Computed values

According to r²SCAN, orthorhombic LaIrGe2 (Cmcm, No. 63) has a crystal density of 9.48 g cm⁻³, a decomposition energy (negative if stable) of -24 meV atom⁻¹, an atomisation energy per atom of 5.59 eV atom⁻¹ and a density of states at the Fermi energy of 0.48 per eV per atom.

According to r2SCAN+rVV10, monoclinic TlCuO (C2/m, No. 12) has a crystal density of 8.06 g cm⁻³, a decomposition energy (negative if stable) of 77 meV atom⁻¹ and an atomisation energy per atom of 3.64 eV atom⁻¹.

According to r2SCAN+rVV10, monoclinic Cs2GeTe2S (C2/m, No. 12) has a calculated energy band gap of 1.72 eV.

At the r²SCAN level, LiRhIn2 (Fm-3m) shows a DOS within ~0.2 eV of EF of 0.343 states/eV per atom and an average Fermi velocity of 9.671 10⁵ m/s.

At the r²SCAN level, monoclinic NiFe3S6 (Cm, No. 8) shows a largest atom-resolved magnetic moment of 3.39 μ_B, a saturation magnetization of 0.15 T and an abs((N_↑ − N_↓)/(N_↑ + N_↓)) at EF of 61 %.

At the r2SCAN+rVV10 level, tetragonal ScOI (P4/nmm, No. 129) shows an average electron effective mass of 2.18 m_0.

At the HSE06 level, Cs2TlGaH6 (Fm-3m) shows a calculated minimum vertical gap between the valence and conduction bands of 2.06 eV.

At the PBEsol level, ScNi2 (Fd-3m) (remark: without LO-TO splitting) shows a highest Γ-point phonon frequency of 339 cm^-1.

According to r²SCAN, MoMnSi (Amm2) has a largest atom-resolved magnetic moment of 2.33 μ_B, a saturation magnetization of 0.00 T, an abs((N_↑ − N_↓)/(N_↑ + N_↓)) at EF of 0.0 % and an energy gain of the FM state over the most stable alternative spin configuration of -36 meV per magnetic atom.

At the r2SCAN+rVV10 level, SrYb2I6 (P-62m) shows a magnetic moment of 0.00 μB per atom.

According to HSE06, monoclinic Hf2OSe3 (P2_1/m, No. 11) has a calculated minimum vertical gap between the valence and conduction bands of 1.32 eV.

At the VASP (PBEsol) level, ZnSe, doped with 10^17.7 cm⁻³ Li, grown at 650 °C with anion share 1 and 10^0 bar of hydrogen shows a log10 of the hole concentration in cm⁻³ of 17.55, a log10 of the number of compensating elementary charges per cm³ of 13.58 and a supersaturation Δμ of -0.711 eV.

As measured, Ba2CaTeO6 (Fm-3m) has a density of 6.04 g/cm³ (perovskite-type, X-ray density). According to r²SCAN, Ba2CaTeO6 (Fm-3m) has a crystal density of 6.01 g cm⁻³ and an atomisation energy per atom of 5.18 eV atom⁻¹.

According to r²SCAN, BiHfSbO6 (P312) has a crystal density of 8.07 g cm⁻³, a decomposition energy (negative if stable) of 80 meV atom⁻¹ and an atomisation energy per atom of 5.33 eV atom⁻¹.

According to r²SCAN, hexagonal SrNb3O6 (P-62m, No. 189) has a spectral width of the transparent region above the lowest plasmon frequency of 0.00 eV, a bandwidth of hyperbolic dispersion of 0.35 eV, a C* of 9, a perceptual lightness L* of 55, a color coordinate a* of -2 and a yellowness (b*) of -9.

According to r²SCAN, orthorhombic YCoB2 (Pnma, No. 62) has a crystal density of 6.18 g cm⁻³, a decomposition energy (negative if stable) of 79 meV atom⁻¹, an atomisation energy per atom of 5.79 eV atom⁻¹ and a density of states at the Fermi energy of 0.22 per eV per atom.

In the lab, TlCu2Te2 (I4/mmm) shows a formation enthalpy of -94.31 kJ/mol (298 K, EMF of concentration cells). At the r²SCAN level, tetragonal TlCu2Te2 (I4/mmm, No. 139) shows an enthalpy of formation of -0.20 eV atom⁻¹.

According to HSE06, orthorhombic W3TeSe2S3 (Cmc2_1, No. 36) has a calculated minimum vertical gap between the valence and conduction bands of 1.68 eV.

According to the RPA on formation and cohesion (on PBEsol's orbitals), orthorhombic NbPtGe (Pnma, No. 62) has a formation energy from exact exchange plus RPA correlation (EXX+RPA) of -0.61 eV atom⁻¹.

According to r²SCAN, Ir5Si3 (Pbam) has a crystal density of 15.83 g cm⁻³, a decomposition energy (negative if stable) of 110 meV atom⁻¹, an atomisation energy per atom of 6.73 eV atom⁻¹ and a density of states at the Fermi energy of 0.31 per eV per atom.

According to spin-polarised G0W0@HSE06 (with PBE+U's spin-orbit coupling added), orthorhombic NaFeF3 (Cmcm, No. 63) has a splitting between majority- and minority-spin CBMs (HSE06-based G0W0, SOC included) of 0.00 eV, a SOC-corrected G₀W₀ bandgap (HSE06 starting point) of 5.89 eV and a HSE06+G0W0+SOC energy of the lowest empty d level relative to the conduction band minimum of 1.35 eV.

According to r²SCAN, orthorhombic Li2MnN2H2 (Ibam, No. 72) has a magnetic moment of 0.00 μB per atom.

At the r2SCAN+U level, monoclinic Na2MnO3 (C2/m, No. 12) shows a crystal density of 4.00 g cm⁻³ and a decomposition energy (negative if stable) of -76 meV atom⁻¹.

At the r2SCAN+rVV10 level, monoclinic Fr2CdPbPo4 (C2, No. 5) shows a calculated energy band gap of 0.36 eV.